Computed values

Calculations on the (100) surface of HfFeP (Pnma) (9.3 Å film) with PBEsol+DMFT yield an electronic specific heat coefficient of 6.606 mJ/(mol K²).
Calculations on InGaPAs (P3m1) with DFT (PBEsol) yield a lowest optical phonon frequency at Γ (imaginary shown as negative) of 51.36 cm^-1, a mean coefficient of linear thermal expansion at room temperature of 5.087 ppm/K, a CTE perpendicular to c at room temperature of 5.140 ppm/K, a linear thermal expansivity along c at room temperature of 4.979 ppm/K, an overall Grueneisen parameter (T = 300 K) of 0.645 and a Cp (300 K) of 91.92 J/(mol K).
With PBEsol+DMFT, we obtain for NbSnO4 (Cmmm) (remark: doubtful: the result may have an error that comes from the set-up or the analysis) an electronic specific heat coefficient of 7.932 mJ/(mol K²).
In experiments on Ni3B (Pnma), the heat capacity is 89.6 J/(mol K) (298 K). With DFT (r2SCAN), we obtain for Ni3B (Pnma) a CV at 50 K of 11.6 J/(mol K), a CV at 100 K of 39.6 J/(mol K), a CV at 200 K of 70.4 J/(mol K), a CV at 298 K of 83.2 J/(mol K), a CV at 600 K of 94.8 J/(mol K) and a CV at 1000 K of 98.0 J/(mol K).
Calculations on La3SbAsO (P21/m) with r²SCAN+rVV10 yield a convex hull distance ΔE_hull of 47 meV/atom, a cohesive energy Ec of 5.71 eV per atom, an electronic density of states at the Fermi level N(EF) of 0.40 per eV per atom, a Sommerfeld constant without mass enhancement of 5.64 mJ/(mol K²), a mass density of 5.84 g/cm3 and a spin-orbit-corrected formation energy per atom of -2.148 eV per atom.
With DFT (r2SCAN), we obtain for Yb2RuH6 (Fm-3m) a CV at 50 K of 37.8 J/(mol K), a CV at 100 K of 62.1 J/(mol K), a CV at 200 K of 86.4 J/(mol K), a CV at 298 K of 112.5 J/(mol K), a CV at 600 K of 166.5 J/(mol K) and a CV at 1000 K of 197.1 J/(mol K).
Calculations on La4FeIn (Immm) with DFT (r2SCAN) yield a convex hull distance ΔE_hull of 78 meV/atom, a cohesive energy Ec of 3.98 eV per atom, an electronic density of states at the Fermi level N(EF) of 0.79 per eV per atom, a Sommerfeld constant without mass enhancement of 11.16 mJ/(mol K²) and a mass density of 6.61 g/cm3.
Calculations on Zn4TeSe3 (R3m) with r²SCAN+rVV10, harmonic yield an ω_max (r2SCAN) of 246 cm^-1, a vib. entropy (298 K, r2SCAN) of 297.6 J/(mol K), a r2SCAN imaginary soft-mode frequency (most negative value, 0 if none) of 0 cm^-1, a one-dimensional root-mean-square displacement of tellurium at 0 K from r2SCAN of 0.0388 Å, a centroid of the Te-projected phonon DOS calculated with r2SCAN of 127 cm^-1 and an average force constant of the Te atoms from the r2SCAN meta-GGA of 153 N/m.
With PBEsol+DMFT, we obtain for RhNi4 (I4/m) an electronic specific heat coefficient of 54.65 mJ/(mol K²).
Calculations on EuFeTeO6 (P-31c) with r²SCAN+U yield a CV at 50 K of 27.0 J/(mol K), a CV at 100 K of 68.4 J/(mol K), a CV at 200 K of 134.1 J/(mol K), a CV at 298 K of 170.1 J/(mol K), a CV at 600 K of 207.9 J/(mol K) and a CV at 1000 K of 217.8 J/(mol K).
With DFT (r2SCAN), we obtain for La2(SeO4)3 (R-3c) a CV at 50 K of 107 J/(mol K), a CV at 100 K of 180 J/(mol K), a CV at 200 K of 267 J/(mol K), a CV at 298 K of 316 J/(mol K), a CV at 600 K of 384 J/(mol K) and a CV at 1000 K of 408 J/(mol K).
Calculations on Ni3C (R-3c) with PBEsol+DMFT yield an electronic specific heat coefficient of 8.304 mJ/(mol K²).
Calculations on fct CoPt (+2% uniaxial strain along [001]) with PBEsol+DMFT yield an electronic specific heat coefficient of 47.04 mJ/(mol K²).
Calculations on La3TiSb5 (P63/mcm) with r²SCAN+rVV10 yield a phonon entropy at 50 K of 54.0 J/(mol K), a phonon entropy at 100 K of 153.0 J/(mol K), a phonon entropy at 200 K of 289.8 J/(mol K), a phonon entropy at 298 K of 375.3 J/(mol K), a phonon entropy at 600 K of 530.1 J/(mol K) and a phonon entropy at 1000 K of 644.4 J/(mol K).
With DFT (r2SCAN), we obtain for SmMn2Si2 (I4/mmm) a convex hull distance ΔE_hull of 0.0 meV/atom, an electronic density of states at the Fermi level N(EF) of 0.67 per eV per atom, a Sommerfeld constant without mass enhancement of 7.95 mJ/(mol K²), a mass density of 6.06 g/cm3 and a M_tot (excl. 4f) of 0.00 μB per formula unit.
Calculations on CoNi4 (R-3m) (+1.2% uniaxial strain along [0001]) with PBEsol+DMFT yield an electronic specific heat coefficient of 83.05 mJ/(mol K²).
With r²SCAN+DMFT at 600 K with a fixed double counting, we obtain for VCo8Al7 (Pm-3m) (double counting: fixed, bands: r2scan, kelvin: 600) a DMFT magnetic-ion character of the band-edge states (lesser of the two edge values, 0 if there is no gap or a broad band defines it) of 0.00 % and an electronic heat capacity coefficient by DMFT of 46 mJ/(mol K²).
Calculations on pyrite-type MgTe2 with r²SCAN+rVV10 yield a phonon entropy at 50 K of 18.6 J/(mol K), a phonon entropy at 100 K of 48.3 J/(mol K), a phonon entropy at 200 K of 91.5 J/(mol K), a phonon entropy at 298 K of 119.4 J/(mol K), a phonon entropy at 600 K of 170.7 J/(mol K) and a phonon entropy at 1000 K of 208.5 J/(mol K).
With DFT (r2SCAN), we obtain for YbCo3 (R-3m) a convex hull distance ΔE_hull of 0.0 meV/atom, a cohesive energy Ec of 4.10 eV per atom, an electronic density of states at the Fermi level N(EF) of 1.02 per eV per atom, a Sommerfeld constant without mass enhancement of 9.60 mJ/(mol K²), a mass density of 10.15 g/cm3 and a spin-orbit-corrected formation energy per atom of -0.074 eV per atom.
With r²SCAN+rVV10, we obtain for Ba3Bi2 (P-3m1) a phonon entropy at 50 K of 71.5 J/(mol K), a phonon entropy at 100 K of 144.5 J/(mol K), a phonon entropy at 200 K of 227.0 J/(mol K), a phonon entropy at 298 K of 276.0 J/(mol K), a phonon entropy at 600 K of 362.5 J/(mol K) and a phonon entropy at 1000 K of 426.0 J/(mol K).
Experimentally, NbAs (I41md) has a Sommerfeld coefficient of 0.09 mJ/(mol K²) (below 7 K, by thermal relaxation calorimetry, on three single crystals together). Calculations on NbAs (I41md) (-2.25% uniaxial strain along [110]) with PBEsol+DMFT yield an electronic specific heat coefficient of 0.382 mJ/(mol K²).
Calculations on La3Ni2Ag4 (C2/m) with DFT (r2SCAN) yield a convex hull distance ΔE_hull of 70 meV/atom, a cohesive energy Ec of 3.84 eV per atom, an electronic density of states at the Fermi level N(EF) of 0.64 per eV per atom, a Sommerfeld constant without mass enhancement of 13.68 mJ/(mol K²) and a mass density of 7.82 g/cm3.
With r²SCAN+rVV10, we obtain for CoV2S6 (C2/m) a CV at 50 K of 27.0 J/(mol K), a CV at 100 K of 86.4 J/(mol K), a CV at 200 K of 164.7 J/(mol K), a CV at 298 K of 193.5 J/(mol K), a CV at 600 K of 216.0 J/(mol K) and a CV at 1000 K of 221.4 J/(mol K).
With r²SCAN+U+rVV10, we obtain for Cu3O2(AsF6) (C2/m) a convex hull distance ΔE_hull of 216 meV/atom, an electronic density of states at the Fermi level N(EF) of 0.05 per eV per atom, a Sommerfeld constant without mass enhancement of 1.4 mJ/(mol K²) and a mass density of 4.33 g/cm3.